Computed values

[r²SCAN+SOC] BaPt (space group P6_3/mmc, #194) (remark: The undoped crystal's own electrons and holes change the coefficient by 10 μV/K or more up to 10²¹ per cm³ at 300 K, up to 10²¹ at 600 K and up to 10²¹ at 900 K, and the second set's often at heavier doping and lower temperature too. Those values, of which some even have their sign reversed, hang on the overlap, and on giving electrons and holes the same relaxation time. HSE06 gives these bands no gap): undoped Seebeck coefficient (300 K) = -10 μV/K, undoped Seebeck coefficient (600 K) = -15 μV/K, undoped Seebeck coefficient (900 K) = -15 μV/K
[r²SCAN+rVV10] film of MoSi2(001) on InGaO3(10-12): shortest distance across = 1.63 Å, interface dipole = -1.18 eV
[PBEsol] Ti2Rh (space group I4/mmm, #139), -3.6% biaxial (001) strain at constant perpendicular cell length: lowest optical phonon at the zone centre (negative if imaginary) = 204.0 cm⁻¹
[r²SCAN with HSE06 band edges] AgPS (space group Pnma, #62), Br replacing S, growth conditions most conducive to defect formation: formation energy with Fermi level in mid gap = 1.34 eV
[r²SCAN+rVV10] CoSeBr (space group C2/m, #12), two-dimensional crystal, 1-layer-thick film: electron effective mass = 0.56 electron masses
[r²SCAN+rVV10] KSnSbTe3 (space group P2_1/m, #11): volume = 36.3 Å³ per atom
[r2SCAN] CsCa(CO3)F (space group P-62m, #189) (remark: signs depend on the cell's orientation): piezoelectric stress coefficient (e11) = 0.01 C/m²
[r2SCAN] rock-salt ZrC (space group Fm-3m): colour CIELAB (L*) = 72, colour CIELAB (a*) = 1, colour CIELAB (b*) = 5, colour CIELAB (C*) = 5
[r2SCAN] AlP3 (space group R-3m, #166): shear modulus = 41.5 GPa, Young's modulus = 105 GPa, Poisson ratio = 0.27, density = 2.91 g/cm³, hydrostatic bulk modulus = 71.5 GPa, universal anisotropy index = 1.2
[r²SCAN+rVV10] NaLiNpSe3 (space group P2_1/m, #11): mean Bader charge (Na) = 0.85 e, mean Bader charge (Li) = 0.90 e, mean Bader charge (Np) = 1.90 e, mean Bader charge (Se) = -1.22 e
[r2SCAN] Ta3ReRu (space group P4/mmm): theoretical band gap with spin-orbit coupling = 0.00 eV
[r2SCAN] Sr2Ag4InGe3 (space group P-4m2, #115): volume = 22.5 Å³ per atom
[r²SCAN+rVV10 with HSE06 band edges] MgO(100)/MgRh2O4(100): valence offset (film less substrate) = -0.541 eV, conduction offset (film less substrate) = 3.03 eV
[r²SCAN+rVV10] Ca6N2Te3 (space group R-3c, #167): nearest neighbours (Ca–N) = 2.37 Å, nearest neighbours (Ca–Te) = 3.21 Å
[r²SCAN with HSE06 band edges] SrTiO3 (space group Imma), Cl on O's site, site 8g at 0.25 0.51 0.25, in the growth that favours it most (remark: further charges may be stable; By its imaginary polar vibration the perfect crystal would distort at 0 K, and these numbers are for the undistorted form): formation energy with Fermi level at valence band top (charge 0) = 2.64 eV
[MEAM (force field)] TiAl3-type VPt3: lowest optical phonon at the zone centre (negative if imaginary) = 126.5 cm⁻¹
[PBEsol] LuCu2GeP (space group I4mm, #107): density of states within about 0.2 eV of the Fermi level = 0.443 states/eV per atom
[MACE-MPA-0 (machine-learned potential)] CsCaP (space group P4/nmm, #129): formation energy = -0.81 eV per atom
[r2SCAN] CaCo2CP (space group Cmcm, #63): interband ε2 (3 eV) = 14, interband ε2 (5 eV) = 4.7
[PBEsol+DMFT] SrRu2O6 (space group P-31m, #162): largest lasting moment of a d shell in the paramagnet = 0.793 μB, largest instantaneous moment of a d shell = 1.859 μB, mass enhancement of the quasiparticles = 1.934
[r2SCAN] TiNbAlC (space group P6_3mc, #186): plasma frequency = 3.45 eV, rms Fermi velocity = 4.56 ×10⁵ m/s, resistivity times mean free path = 19.7 ×10⁻¹⁶ Ω m², lowest plasma frequency = 3.26 eV, highest plasma frequency = 3.55 eV, resistivity times mean free path along best axis = 19.3 ×10⁻¹⁶ Ω m²
[r²SCAN+SOC] HoBi (space group Fm-3m, #225) (remark: The undoped crystal's own electrons and holes change the coefficient by 10 μV/K or more up to 10²¹ per cm³ at 300 K, up to 10²¹ at 600 K and up to 10²¹ at 900 K, and the second set's often at heavier doping and lower temperature too. Those values, of which some even have their sign reversed, hang on the overlap, and on giving electrons and holes the same relaxation time. r2SCAN can close a real gap. In the DFT code and without spin-orbit coupling, HSE06 gives these bands no gap): undoped Seebeck coefficient (300 K) = -6 μV/K, undoped Seebeck coefficient (600 K) = -12 μV/K, undoped Seebeck coefficient (900 K) = -17 μV/K
[r2SCAN] BaCu3S3 (space group Pm-3n, #223): interband ε2 (3 eV) = 4.4, interband ε2 (5 eV) = 5.6
[HSE06] kesterite-type ZnCu2GeSe4: theoretical band gap = 1.24 eV; vs experiment: band gap 1.38 eV (powder, diffuse reflectance)